* AgGaSc (#44): HSE06 theoretical band gap Eg 0.00 eV
* STeZn2 (#156), +2.4% biaxial strain in the (11-20) plane: r²SCAN theoretical band gap Eg 0.44 eV; vs lab value: unstrained ZnS0.5Te0.5 (alloy): band gap 2.36 eV
* NpH2Br8 (C2/m): HSE06 theoretical band gap Eg 1.66 eV
* Pt2Se3S (P-3m1): HSE06 theoretical band gap Eg 0.33 eV
* CdCl2PtTe2 (#164): HSE06 theoretical band gap Eg 1.06 eV
* (101) Au3Mg2Ti surface (#123), 12.0 Å film: HSE06 theoretical band gap Eg 0.00 eV
* AlSiTa4 (#97): rSCAN theoretical band gap Eg 0.00 eV
* BeO4Rb2Si (#70): HSE06 theoretical band gap Eg 6.11 eV
* Cl2PtTe (#2): r2SCAN+rVV10 theoretical band gap Eg 1.30 eV
* Cl6HgNpSn (#149): HSE06 theoretical band gap Eg 1.48 eV
* SrZnSbH (P4/nmm): HSE06 theoretical band gap Eg 0.40 eV
* (10-10) FeHf2V3 surface (#194), 13.3 Å film: HSE06 theoretical band gap Eg 0.00 eV
* Ag2KS4Sb (#121): BEEF-vdW theoretical band gap Eg 0.50 eV
* Ga12PoS11 (#1): HSE06+D3 theoretical band gap Eg 1.65 eV
* Mg0.25Ni0.75O (#225), configurationally random alloy: HSE06 theoretical band gap Eg 4.68 eV
* O6Si2Ti (#5): PBE0 theoretical band gap Eg 6.93 eV
* C4H4CaO6 (calcium tartrate) (#15): HSE06 theoretical band gap Eg 6.31 eV
* CrPaO4 (Pbcn): HSE06 theoretical band gap Eg 4.21 eV
* AsGa2In2Sb3 (#99): MS-B86bl theoretical band gap Eg 0.00 eV
* N2OTaY (#26): SOGGA theoretical band gap Eg 2.32 eV; vs lab value: N2OTaY (alloy, Pnma): band gap 2.1 eV (diffuse reflectance)
* Rb5Ti2F12 (P1): HSE06 theoretical band gap Eg 1.47 eV
* Ag2F6Tc (#164), on the lattice of Na2TcF6: WC theoretical band gap Eg 0.00 eV
* LaSSbZn (#166): AM05 theoretical band gap Eg 0.00 eV
* K2P2Th (#164): HSE06 theoretical band gap Eg 1.74 eV
* CoLaY2 (#63): r²SCAN theoretical band gap Eg 0.00 eV
* NiS2 (nickel disulfide) (#58): r2SCAN+rVV10 theoretical band gap Eg 0.00 eV; vs lab value: NiS2 (vaesite, Pa-3): band gap 0.27 eV (300 K, approximate value)
* B9NSc (#166): HSE06 theoretical band gap Eg 0.00 eV
* Mg3IrO6 (R-3): AM05 theoretical band gap Eg 0.00 eV
* Sr2SiO4 (I4/mmm): DD-RSH-CAM theoretical band gap Eg 7.40 eV
* Bi2Hf3P2Zr (#156): HSE06 theoretical band gap Eg 0.00 eV
* cinnabar CdTe (P3121): LDA (remark: doubtful: the gap is so narrow that the bands may be crossed or inverted) theoretical band gap Eg 0.09 eV; vs lab value: CdTe (F-43m): band gap 1.45 eV (298 K)
* RbSn(SO4)2 (P-3): HSE06 theoretical band gap Eg 1.21 eV